Simulation summary

| formula | symmetry | system | functional | result | measured |
|---|---|---|---|---|---|
| CaMg30AlO32 | P4/mmm | - | r²SCAN | computed bandgap 0.00 eV | - |
| PRhS | Pca21 | - | r²SCAN | refractive index for light polarized along the a axis 3.902; n (E ∥ b) 3.887; nc 3.904 | - |
| O9P3Ti | Cc | - | r²SCAN+U | volume per atom 12.7 Å³/atom | volume 12.60 Å³/atom (298 K, diffraction) |
| RbS4Y | P4/nbm | T/K = 300 | r²SCAN | κ-weighted median phonon group velocity for transport along the least conductive direction 1.9 km s⁻¹; median phonon scattering time for heat-carrying modes in the direction of poorest heat conduction 13 ps | - |